First-principles data

According to DFT-PBEsol, Cr3Si-type Ta3Pt has a bulk modulus of 243 GPa.
According to r2SCAN+rVV10, C4H10CaN8O6 (space group P-1) has a bulk modulus of 33 GPa.
At the DFT (r2SCAN) level, YAu2Zn3 (space group P6/mmm) shows a bulk modulus of 113 GPa.
According to SevenNet-0 (machine-learned potential), Ir2ZnSi (space group P4/mmm) has a bulk modulus of 286 GPa.
At the DFT (r2SCAN) level, ZrMoMn (space group Imma) shows a bulk modulus of 149 GPa.
According to DFT (r2SCAN), antifluorite Na2O has a bulk modulus of 53 GPa. As measured, it has a bulk modulus of 55.6 GPa (synchrotron powder X-ray diffraction in a diamond anvil cell).
According to DFT (r2SCAN), Sr2Zn3Ga5 (space group Ibam) has a bulk modulus of 59 GPa.
According to MACE-MPA-0 (machine-learned potential), In3AlBi4 (space group Pm) has a bulk modulus of 34 GPa.
According to DFT (r2SCAN), LaWO4Cl (space group Pnma) has a bulk modulus of 76 GPa.
According to r2SCAN+rVV10, HfSnS4 (space group C2/m) has a bulk modulus of 36 GPa.
At the vdW-DF2 level, LiSr2CuO4 (space group P4/mmm) (lattice fixed to that of LiSr2AgO4) shows a bulk modulus of 67 GPa.
According to Stillinger-Weber (force field), Cd2HgZnTe2SeS (space group Pmm2) has a bulk modulus of 55 GPa.
According to DFT (r2SCAN), La2YC2 (space group P-3m1) has a bulk modulus of 43 GPa.
According to rev-vdW-DF2, NaMnF3 (space group Pnma) has a bulk modulus of 63 GPa.
At the r2SCAN+rVV10 level, Cd3ZnSe4 (space group P-43m) shows a bulk modulus of 57 GPa.
According to PET-MAD-S 1.6 (machine-learned potential), Ta2NbAsP2 (space group Amm2) has a bulk modulus of 170 GPa.
At the DFT (r2SCAN) level, CrNi9Ga2 (space group P4/mmm) shows a bulk modulus of 203 GPa.
At the SevenNet-l3i5 (machine-learned potential) level, Zn2Ga2N2SO (space group Pm) shows a bulk modulus of 118 GPa.
According to r2SCAN+rVV10, C2H8NCl (space group P21/m) has a bulk modulus of 15 GPa.
At the DFT (r2SCAN) level, TiAuAl2 (space group P4/mmm) shows a bulk modulus of 137 GPa.
According to DFT (r2SCAN), SrRh4Zn8 (space group I4/mmm) has a bulk modulus of 117 GPa.
According to DFT (r2SCAN), Zr2V3Ir (space group R-3m) has a bulk modulus of 187 GPa.
According to DFT (r2SCAN), Ba2Mg12Ge7 (space group P-3) has a bulk modulus of 51 GPa.
At the r2SCAN+rVV10 level, BaCaTe4 (space group P4/nbm) shows a bulk modulus of 37 GPa.